- La₂YBi₃ in I4/mmm: r²SCAN+rVV10 formation energy from the elements -1.2 eV/atom
- Ce2Pt6Ga in C2/m: r2SCAN meta-GGA formation energy from the elements -1.0 eV/atom
- Ag₂HgSnSe₂S₂ in Fmm2: r²SCAN+rVV10 formation energy from the elements -0.3 eV/atom
- B33 ZrNi in Cmcm: revTPSS formation energy from the elements -0.4 eV/atom; vs experiment: formation enthalpy -97.1 kJ/mol (powder, calorimetry)